Calculated properties

[DFT-r2SCAN] antiperovskite AlTb₃C: absorption cross section per particle volume (C_abs/V) for a small sphere immersed in water, 400 to 700 nm = 12 μm²/μm³, absorption cross section per particle volume (C_abs/V) for a small sphere immersed in water, 700 to 1350 nm = 4.9 μm²/μm³
[DFT-r2SCAN] Mo₃O₈ (Cmmm): shear elastic modulus = 91 GPa, Young's modulus (Y) = 238 GPa
[DFT-r2SCAN] Si2N2O (Cmc21), Al on Si's site next to O on N's site: E_bind (energy cost of separating the pair) for (Al_Si–O_N) (q = 0) formed from Al_Si (q = -1) + O_N (q = +1) = 1.53 eV
[HSE12s] Ba2SrMoO6 (Fm-3m): theoretical Eg = 3.74 eV
[DFT-r2SCAN] CaMgIr (Pnma): first-neighbor distance r(Mg–Ir) = 2.69 Å, first-neighbor distance r(Ca–Ir) = 3.01 Å
[r2SCAN+D4] wurtzite GaN (P63mc): ΔEf = -0.72 eV per atom; vs expt.: formation enthalpy -100 kJ/mol
[DFT-r2SCAN] Nb₂Si(1 0 1) (I4/mcm), 9.8 Å thick film: vacuum work function = 3.84 eV
[DFT-r2SCAN] Y4GeS3 (I4/mmm): bulk modulus B0 = 89 GPa
[DFT-r2SCAN] Ba3Pd2Au2Ge4 (Immm): Drude plasma frequency = 2.89 eV, RMS Fermi velocity = 3.32 ×10⁵ m/s, ρλ = 21.7 ×10⁻¹⁶ Ω m², minimum unscreened plasma frequency = 2.14 eV, largest principal plasma frequency = 3.29 eV, ρ × λ (best axis) = 16.3 ×10⁻¹⁶ Ω m²
[r2SCAN+rVV10] TiNiYS₅ (P3): volume per atom = 19.9 A^3/atom
[DFT-PBEsol] ordered La₃As₁.₅Sb₀.₅Bi (C2/m): average bond length from Bi to its 6 closest atoms = 3.172 Å, average bond length from Sb to its 6 closest atoms = 3.147 Å
[r2SCAN+rVV10] TiC(100) on top of BaTe(100): closest atomic contact across the interface = 3.07 Å, interface dipole = 0.75 eV